Simulation summary

HSE06 run on NOF₃ in Pnma finished: calculated bandgap energy = 7.65 eV
r2SCAN run on tetragonal TiPbO₃ in P4mm, -2% biaxial strain parallel to (001) finished: calculated bandgap energy = 2.07 eV
r2SCAN run on BiSbS₂F₂ in Cmc2₁ finished: calculated bandgap energy = 1.94 eV
HSE06 run on BiBr3 in Immm finished: calculated bandgap energy = 2.10 eV
r2SCAN run on Th2PaPt4 in I-42d finished: calculated bandgap energy = 0.00 eV
r2SCAN run on clausthalite (PbSe) finished: calculated bandgap energy = 0.61 eV; vs observed: band gap = 0.27 eV (halite)
DD-r²SCANH run on LiSi5BO12 in Cc finished: calculated bandgap energy = 10.26 eV
HSE06 run on SiGe in Pmma, -0.5% biaxial strain in the (001) plane finished: calculated bandgap energy = 0.90 eV; vs observed: Si0.5Ge0.5 (alloy, amorphous): optical gap = 1.45 eV (film, hydrogenated a-Si,Ge:H, about 50 at.% Ge, glow discharge, Tauc plot)
HSE06 run on β-Zn₂P₂O₇ in C2/m finished: calculated bandgap energy = 5.89 eV
HSE06 run on La₂O₂Se in P-3m1 finished: calculated bandgap energy = 3.40 eV
HSE06 run on Pd3Se4Cl2 in C2/m finished: calculated bandgap energy = 1.00 eV
r²SCAN+D3(BJ) run on zinc-blende AlAs in F-43m, uniaxial [001] strain of +1.6% finished: calculated bandgap energy = 1.74 eV; vs observed: unstrained AlAs (zinc blende, F-43m): band gap = 2.15 eV (300 K, indirect)
r²SCAN+rVV10 run on AuBiPo2 in R-3m finished: calculated bandgap energy = 0.00 eV
PBEsol+D3 run on BiTeBr in Pnma finished: calculated bandgap energy = 1.12 eV; vs observed: BiTeBr (rhombohedral): band gap = 0.62 eV
PBEsol run on AgNb₃ in Pm-3m finished: calculated bandgap energy = 0.00 eV; vs observed: AgNb3 (phase not stated): band gap = 0 eV (a metal, no gap)
r2SCAN run on skutterudite Ru₄YP₁₂ finished: calculated bandgap energy = 0.00 eV; vs observed: band gap = 0 eV (filled skutterudite, a metal, no gap)
r2SCAN run on InAuMgLi in F-43m finished: calculated bandgap energy = 0.00 eV
PBE run on MoFeSi₂, (001)-oriented slab, thickness t ≈ 9 Å (ordered-cell indices), Cr substitution at the outermost Mo sites finished: calculated bandgap energy = 0.00 eV
HSE06 run on 2H-MoTe₂ finished: calculated bandgap energy = 1.13 eV; vs observed: band gap = 0.94 eV (room-temperature photoluminescence)
PBE run on ZrLaBO₅ in C2/c finished: calculated bandgap energy = 3.50 eV
HSE06 run on SrPb3GeSe5 in Cm finished: calculated bandgap energy = 1.40 eV
GW (G0W0 from r²SCAN) run on Hg2As3Cl in C2/c, start: r²SCAN finished: calculated bandgap energy = 1.65 eV
HSE06 run on Hf₂N₂Se in P6₃/mmc finished: calculated bandgap energy = 1.47 eV
GFN1-xTB (tight binding) run on 24R-SiC, under biaxial strain of +3.6% in the (0001) plane, other dimensions fixed finished: calculated bandgap energy = 2.02 eV; vs observed: unstrained SiC (24R, R3m): band gap = 2.73 eV (8 K, exciton energy gap)
HSE06 run on LiSiON in Pca2₁ finished: calculated bandgap energy = 7.14 eV
r2SCAN run on antifluorite K2PtCl6 in Fm-3m finished: calculated bandgap energy = 2.02 eV
PBEsol run on Ga₃Ta in Pm-3m finished: calculated bandgap energy = 0.00 eV
r2SCAN run on CrNaSe₂ in R-3m finished: calculated bandgap energy = 1.08 eV
HSE06@PBE run on ZnBeS₂ in R3m, uniaxial [0001] strain of +1.5% finished: calculated bandgap energy = 3.84 eV
HSE06 run on RhBiO₃ in R3m finished: calculated bandgap energy = 1.66 eV; vs observed: RhBiO3 (Pnma): band gap = 1.3 eV (powder, diffuse reflectance)
PBE run on ordered CsI₀.₇₅Cl₀.₂₅ in Im-3m finished: calculated bandgap energy = 4.07 eV
HSE06 run on TiLi₃RbO₄ in P-1 finished: calculated bandgap energy = 6.22 eV